Calculated properties

r²SCAN gives LaSi10 (space group P63/mmc) a states at the Fermi level per eV per atom of its element (La 5d) of 0.32, a states at the Fermi level per eV per atom of its element (La 4f) of 0.17 and a states at the Fermi level per eV per atom of its element (Si 3p) of 0.24.
r²SCAN+rVV10 gives Sb2OF8 (space group P2/c) a net magnetic moment of 0.00 μB/atom.
r²SCAN with HSE06 band edges predicts that an As vacancy in ordered BeSiAs<sub>1.5</sub>P<sub>0.5</sub> (space group C2) (site 4c at 0.25 0.26 0.77) has an emission width at 300 K (electron capture at charge +1) of 0.27 eV.
MACE-MPA-0 (machine-learned potential) predicts that the (100) surface of Ni<sub>3</sub>Ru<sub>4</sub> (space group C2/m) (8.5 Å film) has a surface energy of 2.85 J/m2.
PET-OMAD-S (machine-learned potential) gives GaBNP (space group P3m1) a lowest optical phonon at the zone centre (negative if imaginary) of 41.83 cm⁻¹.
r²SCAN+rVV10 gives CuLa<sub>2</sub>CsSeS<sub>3</sub> (space group Cmcm) a field gradient Vzz (Cs) of -4.75 ×10²¹ V/m², a field gradient's asymmetry (Cs) of 0.33, a quadrupole coupling size (Cs) of 0.394 MHz, a highest NQR line (Cs) of 0.084 MHz, a field gradient Vzz (La) of 2.70 ×10²¹ V/m² and a field gradient's asymmetry (La) of 0.18.
r²SCAN gives the F 1s core level of KSrPuF6 (space group P-31c) (reference: LiF, in space group 225) a binding energy shift of 4.21 eV, an initial state part of the shift of 5.05 eV and a screening part of the shift of -0.85 eV.
HISS gives InTl<sub>2</sub>ScBr<sub>6</sub> (space group R3) a theoretical widest gap near the Fermi level of 3.826 eV and a theoretical gap between filled and empty levels of 3.826 eV.
MVS gives Ni<sub>3</sub>CrTi<sub>4</sub> (space group P4/mmm) a density of states within about 0.2 eV of the Fermi level of 1.171 states/eV per atom.
r²SCAN predicts that BaF2 (space group P63/mmc) has a volume of 16.7 Å³/atom. In experiments on BaF2 (Fm-3m), the volume is 19.86 Å³/atom (diffraction).
HSE predicts that Cu<sub>3</sub>SrO<sub>4</sub> (space group Cmmm) has an electronic permittivity of 4.38, a refractive index of 2.09, a birefringence of 0.508, a reflectance below the gap of 0.125 and an electronic polarisability of 13.4 Å³ per formula unit.
HSE predicts that NpLiNa<sub>2</sub>Cl<sub>8</sub> (space group P2/m) has a theoretical least direct gap of 1.44 eV.
r²SCAN gives the (100) surface of GeSi7 (space group P-43m) (ending in 2 Si over 2 Si and 2 Si) a work function of 5.09 eV.
r²SCAN+rVV10 predicts that BiSbTe<sub>3</sub> (space group P2/m) has a barrier to sliding of 2.62 meV/Å² and a barrier to sliding, at the harder gap if there are two of 2.62 meV/Å².
a learned potential, on a structure that the potential relaxed and DFT didn't gives ZnY<sub>8</sub>Ba<sub>3</sub>O<sub>16</sub> (space group Pm) a volume by a learned potential, on a structure that it relaxed and DFT didn't of 15.10 Å³ per atom, a formation energy by a learned potential, on a structure that it relaxed and DFT didn't of -3.591 eV per atom and an energy above rivals by a learned potential, on a structure that it relaxed and DFT didn't of 35 meV per atom.
r²SCAN with HSE06 band edges predicts that Sb on Ge's site in NbRhGe (space group F-43m) (remark: further charges may be stable) has a transition level above valence band (+1/0) of 1.34 eV and a transition level below conduction band (+1/0) of 0.00 eV.